Calculated properties

At the r2SCAN+rVV10 level, triclinic C14H11N2O11Tb [P-1] (remark: 4f levels left out) shows a ΔE_hull of 160 meV/atom and a crystallographic density D_x of 2.38 g cm⁻³.
According to DFT (r2SCAN), orthorhombic Hf2ZrPd4Si4 [Immm] has a real dielectric function ε_1(633 nm) of 4.7 and an imaginary part of the dielectric function at 633 nm of 19.
At the DFT (r2SCAN) level, Ca2Rh5AgB2 [P4/mbm] shows a reflectivity for light of wavelength 450 nm of 47 %, a reflectivity for light of wavelength 550 nm of 58 %, a reflectivity for light of wavelength 633 nm of 54 % and a reflectivity for light of wavelength 650 nm of 53 %.
According to DFT (r2SCAN), orthorhombic MgAgAl [Imma] has an enthalpy of formation of -0.14 eV/atom.
According to r2SCAN+rVV10, tetragonal ordered Sn0.5Ge0.5O [P4/nmm] has a calculated E_g (direct) of 2.253 eV.
At the r2SCAN+U level, cubic CoRh2O4 [Fd-3m] shows a Néel temperature T_N of 20 K, a MFA critical temperature T_c of 28 K, a θ_CW of -19 K, a width of the magnon spectrum of 5.1 meV and a maximum magnon propagation speed of 1.6 km s⁻¹. In the lab, it shows a Néel temperature of 27 K, a Curie-Weiss temperature of -31 K (spinel) and a highest magnon energy of 3.8 meV (roughly, at 4 K, by inelastic neutron scattering, on a powder).
According to r2SCAN+rVV10, tetragonal Ti2CuIn [P4/mmm] has a volume per atom of 16.6 A^3/atom.
According to r2SCAN+U+rVV10, TlPbFe2I8 [P1] has a ΔE_hull of 88 meV/atom, a crystallographic density D_x of 5.11 g cm⁻³ and a ΔE_f with SOC of -0.396 eV/atom.
At the r2SCAN+U level, Ba2CoNpO6 [Fm-3m] shows an enthalpy of formation of -2.87 eV/atom.
At the hybrid DFT (HSE06) level, tetragonal TiV2 [I4/mmm] shows a DOS within ~0.2 eV of E_F of 0.887 states/eV per atom, a mean Fermi speed of 3.454 10⁵ m/s, a Voigt–Reuss–Hill shear modulus of 49.00 GPa, an E_VRH of 133.5 GPa, a single-crystal elastic constant C11 of 273.6 GPa and a single-crystal elastic constant C12 of 90.07 GPa.
According to r2SCAN+rVV10, Mg2Al2Te2S3 [P-3m1] (at 300 K) has a median group speed of heat-carrying modes in the direction of best heat conduction of 1.9 km s⁻¹ and a median phonon scattering time for heat-carrying modes in the direction of best heat conduction of 12 ps.
At the r2SCAN+U level, trigonal Tl3BaMn2F9 [P-3m1] shows an electron effective mass m* of 0.57 mₑ.